* KAc2TaO6 in No. 12: r²SCAN 5d-projected electron count per Ta site in the occupied bands 2.4, VBM-referenced center of mass of the occupied Ta 5d partial DOS -3.11 eV, 2p-projected electron count per O site in the occupied bands 4.9, VBM-referenced center of mass of the occupied O 2p partial DOS -1.68 eV
* SnPt3S4Se4 in No. 156, at a pressure of 0.5 GPa: rev-vdW-DF2 mean atomic volume 20 Å^3/atom
* BaHfV2O8 in P-3m1, W substituting for V, 1 in 6: r²SCAN lattice parameter a 5.664 Å, length of lattice vector c 7.298 Å, mean distance between the dopant and its 4 nearest neighbours 1.776 Å, atomic volume change ΔΩ/Ω0 1.876 %
* Bi3SbS2Te4 in No. 6, isolated sheet, 1 ML: PET-OMAD-S+D3(BJ) (machine-learned potential) cleaving energy 0.7 J m-2
* UAu2 in No. 65, +2% biaxial strain parallel to (001): r²SCAN average DOS within approximately ±0.4 eV of the Fermi level 0.875 states/eV per atom, highest spin magnetic moment among all atomic sites 2.713 μ_B, strain energy per atom 12.67 meV per atom, average in-plane stress (σxx + σyy)/2 (tensile > 0) 4.790 GPa [experiment: unstrained UAu2 (P6/mmm): ordered moment = 1 μB (for U, 2 K, magnetometry and neutron diffraction)]
* RuIrO4 in No. 109: r²SCAN DOS at EF with SOC 0.28 per eV per atom, binding energy per atom relative to free atoms (SOC included) 5.08 eV per atom
* barentsite (Na7Al(CO3)2(HCO3)2F4): r2SCAN + spin-orbit coupling spin-orbit-induced spin splitting in the valence band 0.00 meV, spin-splitting parameter α of the valence band 0.00 eV Å, conduction band spin-splitting energy 0.00 meV, spin-splitting coefficient αCB 0.00 eV Å
* zirconium silicon sulfide in No. 129, (110)-plane biaxial strain: -3%, cell clamped out of plane: r²SCAN lowest zone-center optical phonon frequency (negative if imaginary) 139.7 1/cm
* FeNiPt in Cc: r²SCAN DOS at EF with SOC 0.72 per eV per atom, binding energy per atom relative to free atoms (SOC included) 4.96 eV per atom
* FeRhAl2 in P4/mmm: r2SCAN + spin-orbit coupling mL(Rh) with spins along the c direction 0.002 μ_B, Rh orbital magnetic moment (spin quantization axis along a) 0.012 μ_B
* LiAg3O2 in No. 72, hole transport: r2SCAN + spin-orbit coupling (remark: The undoped crystal's own electrons and holes change the coefficient by 10 μV/K or more up to 10¹⁸ per cm³ at 900 K, and the second set's often at heavier doping and lower temperature too. Those values hang on the gap, and on giving electrons and holes the same relaxation time. r2SCAN usually makes a gap too narrow. HSE06 gives these bands a gap of 1.83 eV) highest power factor normalised by the relaxation time at 300 K 7.8 ×10¹⁰ W/(m K² s), highest power factor normalised by the relaxation time at 600 K 22 ×10¹⁰ W/(m K² s), highest power factor normalised by the relaxation time at 900 K 35 ×10¹⁰ W/(m K² s)
* Ta6FeP2 in No. 189, shear strain of +3.38% between the [1-100] and [11-20] directions: r²SCAN average DOS within approximately ±0.2 eV of the Fermi level 0.646 states/eV per atom, strain energy per atom 5.747 meV per atom, stress in shear 3.510 GPa
* YRh2Si(10-12) surface in No. 194: r²SCAN WF 3.7 eV
* WCrFeAl in No. 216, neutral Cr on the Al site (Cr(Al)), 32-atom simulation cell: PBEsol mean outward NN displacement Δr around the defect -0.047 Å, greatest distance moved by any host atom 0.122 Å
* Sc3C4 in P4/mnc, at 600 K: r²SCAN percentage ratio of third-order to harmonic forces under classical thermal sampling 22, four-phonon scattering as a percentage of all scattering of heat-carrying phonons 8, coherences' conductivity κC as a percentage of total lattice thermal conductivity 20
* Hf2InC MAX phase in P63/mmc: r²SCAN ε1 at 633 nm 4.0, imaginary relative permittivity (2nk) at 633 nm 17
* VAu4 in No. 87: r²SCAN (remark: not the ground state) lowest zone-center optical phonon frequency (negative if imaginary) -115.1 1/cm
* Co3VSe2S2 in No. 35: r²SCAN average atomic basin volume of cobalt from Bader analysis 13.4 Å^3, average atomic basin volume of vanadium from Bader analysis 9.8 Å^3, average atomic basin volume of selenium from Bader analysis 28.5 Å^3, average atomic basin volume of sulfur from Bader analysis 24.8 Å^3
* BiH4Cl in No. 11: r2SCAN+rVV10 average electron effective mass 0.17 m_e
* AlAsSiS in No. 156: rev-vdW-DF2 lowest zone-center optical phonon frequency (negative if imaginary) 80.10 1/cm
* K2BaPu3O12 in No. 2: r²SCAN ΔHf -2.6 eV per atom
* SrCaMg4 in No. 216: r²SCAN K0 29 GPa
* zincblende zinc sulphide, Cl-H pair (Cl(S)–H(i)): HSE06 (remark: Cl_S–H_i(+2) is lower with its parts further apart) E_bind for Fermi energy at the valence band edge (positive if bound) -0.45 eV
* TmPtSb in No. 216: r²SCAN 5d-projected electron count per Tm site in the occupied bands 2.2, VBM-referenced center of mass of the occupied Tm 5d partial DOS -3.27 eV, 5d-projected electron count per Pt site in the occupied bands 9.0, VBM-referenced center of mass of the occupied Pt 5d partial DOS -4.06 eV, 5s-projected electron count per Sb site in the occupied bands 1.5, VBM-referenced center of mass of the occupied Sb 5s partial DOS -10.36 eV
* CaIrF6 in No. 148: GW (G0W0@r2SCAN) VBM splitting between the two spin channels 0.31 eV, quasiparticle weight at the valence band maximum 0.77, quasiparticle renormalization factor Z at the CBM 0.76
* CuNiCoS4 in No. 74: r²SCAN mean Bader effective charge QB of Cu 0.60 e, mean Bader effective charge QB of Ni 0.75 e, mean Bader effective charge QB of Co 0.81 e, mean Bader effective charge QB of S -0.54 e
* monolayer antimonene on Ti(11-20): r2SCAN+rVV10 with HSE06 band edges (remark: the sheet didn't stay whole; this method failed a lab check: a barrier's change between two contacts, against spectra) electron Schottky barrier 1.239 eV, hole Schottky barrier 0.23 eV
* CrAs2 in Cmc21: r²SCAN lattice parameter a 3.082 Å, b 11.42 Å, length of lattice vector c 5.219 Å, mass per unit volume 7.297 g cm⁻³, mean nearest-neighbor separation 2.439 Å, minimum distance between any two atoms 2.422 Å
* Sr2Bi2Se5 in P-3m1: r2SCAN+rVV10 E_exf 18.1 meV/Å²
* layered perovskite distrontium ruthenate: r²SCAN μ_0M_s 0.24 T, spin polarisation P(EF) -99 %
* Fe2TiO4 in Imma: vdW-DF-cx ΔHf -1.9 eV per atom [experiment: Fe2TiO4 (ulvospinel, Fd-3m): formation enthalpy = -1497.4 kJ/mol (298.15 K)]
* α-bismuth niobate: HSE06 calculated direct gap Eg^dir 4.47 eV, calculated Eg (with SOC) 4.10 eV [experiment: band gap = 3.08 eV (powder, diffuse reflectance); BiNbO4 (P-1): band gap = 3.36 eV (powder, diffuse reflectance)]